1. La4SnAsTe2 (space group P2/m): r2SCAN+rVV10 spectral reflectance R(λ) at 450 nm 34 %, spectral reflectance R(λ) at 550 nm 33 %, spectral reflectance R(λ) at 633 nm 30 %, spectral reflectance R(λ) at 650 nm 30 %
2. BaZnSnS4 (space group Fdd2): HSE06 hybrid DFT calculated minimum direct band gap 3.42 eV, calculated band gap in the presence of spin-orbit coupling 3.39 eV [experiment: band gap = 3.25 eV (orthorhombic)]
3. orthorhombic Pd₃S(001)/cubic AlSb(110) contact: r2SCAN+rVV10 with HSE06 band edges (remark: this method failed a lab check: a barrier's change between two metals on one substrate) n-type barrier height 0.99 eV, p-type barrier height 0.56 eV
4. NpCa₂LiO₆ (space group R3, #146): r2SCAN meta-GGA band gap Eg neglecting spin-orbit coupling (r2SCAN) 1.36 eV
5. CrMoSb₄ (space group Cm, #8), +1.2% equibiaxial strain in (001): HSE06 hybrid DFT magnetic moment per atom 0.0 Bohr magnetons per atom
6. V₃O₂F₆ (space group P-1, #2): r2SCAN+U Pugh's ratio B/G 1.80, longitudinal acoustic velocity 6.28 km/s, transverse speed of sound 3.55 km/s, mean sound velocity vm 3.95 km/s, Debye temperature 519 K, minimum lattice thermal conductivity 1.5 W/(m·K)
7. Ta₂MnSe₆ (space group C2/m, #12): r2SCAN+rVV10 magnetization 0.22 T, spin polarization at the Fermi level 7 %
8. BiNi3O6 (space group C2): r2SCAN+U+rVV10 density ρ 6.98 g/cc, energy relative to competing phases 143 meV per atom
9. SrRuAsO₆ (space group P-31m, #162), random mixed crystal: r2SCAN meta-GGA mixing energy per atom (ΔE_mix) 9.5 meV per atom, solid-solution interaction parameter W 0.171 eV per shared site, density ρ 5.04 g/cc, excess volume relative to Vegard's law 0.3 %
10. Fe₆CN₂ (space group C2/m, #12): r2SCAN meta-GGA d(log moment)/d(log volume) 1.20, bulk modulus (K) 159 GPa
11. AuPd₁₅Hf₄ (space group P4/mmm, #123): r2SCAN meta-GGA calculated band gap in the presence of spin-orbit coupling 0.00 eV
12. HfS3 on ZrSe3: HSE06 with r2SCAN's spin-orbit shift calculated Eg(ZrSe₃) 1.22 eV, calculated Eg(HfS₃) 1.94 eV
13. Ga₂Ag₃Mg₂ (space group Immm, #71): r2SCAN meta-GGA imaginary dielectric function ε2 (interband only) at 0.5 eV 77, imaginary dielectric function ε2 (interband only) at 0.75 eV 66, imaginary dielectric function ε2 (interband only) at 1 eV 54, imaginary dielectric function ε2 (interband only) at 1.25 eV 29, imaginary dielectric function ε2 (interband only) at 1.5 eV 22, imaginary dielectric function ε2 (interband only) at 2 eV 16
14. Zr3Mn2Ga6 (space group Pmmn): r2SCAN+DMFT at 600 K with a fixed double counting light transmittance τv (metal film, thickness 10 nm, DMFT) 23 %, paramagnetic gap from the DMFT optics calculation 0.0 eV, ∫σ_DMFT(ω)dω/∫σ_band(ω)dω for ħω below 0.5 eV 99 %, absorption coefficient at a wavelength of 5000 nm from dynamical mean-field theory 22.1 per μm, R(5000 nm) from DMFT 80 %, solar-weighted absorptance of a smooth, flat surface from dynamical mean-field theory 45.2 %
15. BaAu9Sb2 (space group R-3m): r2SCAN meta-GGA average atomic basin volume of barium from Bader analysis 26.6 Å³, average atomic basin volume of gold from Bader analysis 22.3 Å³, average atomic basin volume of antimony from Bader analysis 26.6 Å³
16. Sc₅Si₆ (space group Cmmm, #65), (111) face: r2SCAN meta-GGA work function φ 4.1 eV
17. PuMnAc₂S₆ (space group R-3, #148): r2SCAN meta-GGA E_hull 88 meV per atom, cohesive energy per atom 5.12 eV/atom, density ρ 6.25 g/cc, formation energy E_f calculated with spin–orbit coupling (SOC) -1.998 eV/atom
18. IrRhSrGe₂ (space group I-4m2, #119), +0.5% equibiaxial strain in (110): HSE06 hybrid DFT calculated VBM–CBM gap 0.0 eV
19. Cs2PuO3 (space group Cmc21): r2SCAN meta-GGA Pu spin moment magnitude (with SOC) 3.06 Bohr magnetons
20. NiO (space group Fm-3m), Br substituting for O, 1 in 16: r2SCANh (remark: not the ground state; doubtful: the cell's symmetry or starting geometry may have kept it from a lower structure) calculated E_gap (HOMO-LUMO) 0.000 eV
21. Ta₄B₃ (space group Pmmn, #59): r2SCAN meta-GGA volume 12 Å^3/atom
22. ε-Cu3Sn (space group Pmmn), +1.6% biaxial strain in the (001) plane: r2SCAN meta-GGA unit cell dimension a 4.349 Å, b 5.565 Å, unit cell dimension c 4.684 Å, density ρ 9.063 g/cc, average nearest-neighbor distance ⟨dNN⟩ 2.610 Å, shortest bond length from Sn to its first coordination sphere 2.703 Å [experiment: Cu3Sn (Pmmn): a = 4.32, b = 5.49, c = 4.74 Å (diffraction, on the paper's own axes); unstrained Cu3Sn (orthorhombic Cu3Ti type, Pmmn): density = 8.9 g/cm³]
23. ZnLa₂O₄ (space group Pnma, #62), T/K = 300: r2SCAN meta-GGA median phonon MFP for thermal transport 53 nm, median vg (heat carriers) 2.3 km/s, median τ of heat-carrying phonons 20 ps
24. Pd2PtGa (space group P4/mbm): r2SCAN meta-GGA average atomic basin volume of palladium from Bader analysis 15.0 Å³, average atomic basin volume of platinum from Bader analysis 18.3 Å³, average atomic basin volume of gallium from Bader analysis 10.8 Å³